Compound	Symmetry	System	Functional	Remark	Computed band gap [eV]	experimental value
HfNbZr2Ti4As4	Amm2	-	DFT (r2SCAN)	-	0.0	-
In4HgAs4Se	#160	-	evGW0	-	0.4	-
RbMgPuCl6	P-31c	-	hybrid DFT (HSE06)	-	3.6	-
NiNbZr7	#42	-	hybrid DFT (HSE06)	-	0.0	-
Fe2SrBa2O6	#139	-	hybrid DFT (HSE06)	-	3.3	-
U2CrTl3S6	#12	-	hybrid DFT (HSE06)	-	0.4	-
AlCsSbH	#160	on the lattice of RbAlSbH	r2SCAN+D3(BJ)	-	2.1	-
Zn2CaCs2S4	#12	+2% uniaxial strain along [010], other dimensions held	DSH+SOC	-	4.5	-
AlB2-type NbB2	#191	-	PBEsol+SOC	-	0.0	band gap 0 eV (a metal, no gap)
LaCa3Sb3	#161	-	hybrid DFT (HSE06)	-	0.6	-
Ir2VTaO8	#71	-	DFT (r2SCAN)	-	0.0	-
NiFeHfSi2	#119	-	hybrid DFT (HSE06)	-	0.0	-
Sr2Cd(PO4)2	R-3m	-	DFT (r2SCAN)	-	3.7	-
Sn2Au3Ca	#12	-	hybrid DFT (HSE06)	-	0.0	-
GeBi2Se2Te2	#166	at 4 GPa	BLYP	-	0.0	-
SrIn2GeN4	I-42m	-	hybrid DFT (HSE06)	-	1.3	-
KInP	C2/m	-	hybrid DFT (HSE06)	-	1.2	-
TaHf2Se6	#148	-	HSE06+D3(BJ)	-	0.0	-
Rb2S	Pnma	-	hybrid DFT (HSE06)	-	3.1	-
TaNO	C2/m	-3% uniaxial strain along [001]	hybrid DFT (HSE06)	-	3.4	unstrained TaNO (C2/m): optical gap 2.15 eV (roughly, at an unstated temperature)
AuScHg	#194	-	DFT (r2SCAN)	-	0.0	-
NbGaO4	#12	-1.5% biaxial strain in the (001) plane	DD-PBE0	-	5.8	-
MgZn2Se3	Cmc21	-	DFT (r2SCAN)	-	2.4	-
ZrSmF7	#14	-	hybrid DFT (HSE06)	4f levels left out	8.6	-
Mg4K10Ge4S17	#117	-	hybrid DFT (HSE06)	-	3.1	-
MgCd4Te5	I-4m2	-	G0W0 with spin-orbit coupling	-	1.9	-
Al2ZnTe4	#227	-	hybrid DFT (HSE06)	-	1.2	-
UAu2Tl2Te4	#12	-	hybrid DFT (HSE06)	-	0.8	-
AuMgCuO4	#74	-	hybrid DFT (HSE06)	-	1.5	-
NiNbGe	#129	-	TM	-	0.0	-
pyrite-type RuS2	-	-	PBE0	-	2.7	band gap 1.3 eV (single crystal, optical)
CaGe2S3	#164	-	r2SCAN+SOC	-	1.0	-